Calculated properties

Crystal & Space group & System & experiment & Method & Remark & Computed E$_g$ [eV] \\
\hline
iodine(III) fluoride (IF$_3$) & Cmc2$_1$ & P = 2 GPa & - & r2SCAN+D3(BJ) & - & 1.83 \\
WO(P$_2$O$_7$) & C2/m & - & - & GW (G0W0 from r2SCAN) & - & 4.78 \\
Hf$_3$SSe$_3$Te$_2$ & Cm & - & - & rev-vdW-DF2 & - & 0.00 \\
cubic boron monoarsenide & F-43m & - & band gap = 1.82 eV (cubic (zinc blende), single crystal, 300 K, UV-visible absorption) & GW (G0W0 from r2SCAN) & - & 2.07 \\
CuC$_2$NH$_2$Br & P-1 & - & - & HSE06 hybrid DFT & - & 2.08 \\
La$_3$AsO$_7$ & Cmcm & - & - & HSE06 hybrid DFT & - & 4.09 \\
SrCaZnP$_2$ & Cmc2$_1$ & - & - & HSE06 hybrid DFT & - & 1.62 \\
K$_2$SeI$_6$ & P2$_1$/c & - & - & HSE06 hybrid DFT & - & 1.93 \\
barium hexafluoroplumbate(IV) (BaPbF$_6$) & R-3 & applied [1-100]–[0001] shear of +6.75% & - & HLE17 & - & 3.96 \\
β-Al2TiO5 & Cmcm & - & - & r2SCANh & - & 4.44 \\
InPS$_4$ & I-4 & structure from r2SCAN relaxation & band gap = 3.44 eV & r2SCAN's gap plus its shift to 300 K, by r2SCAN's harmonic phonons, and in part a learned potential's expansion of a structure that it relaxed and DFT didn't & - & 2.36 \\
AuI & P42/ncm & - & - & B3LYP & it relaxed far from the starting structure & 4.37 \\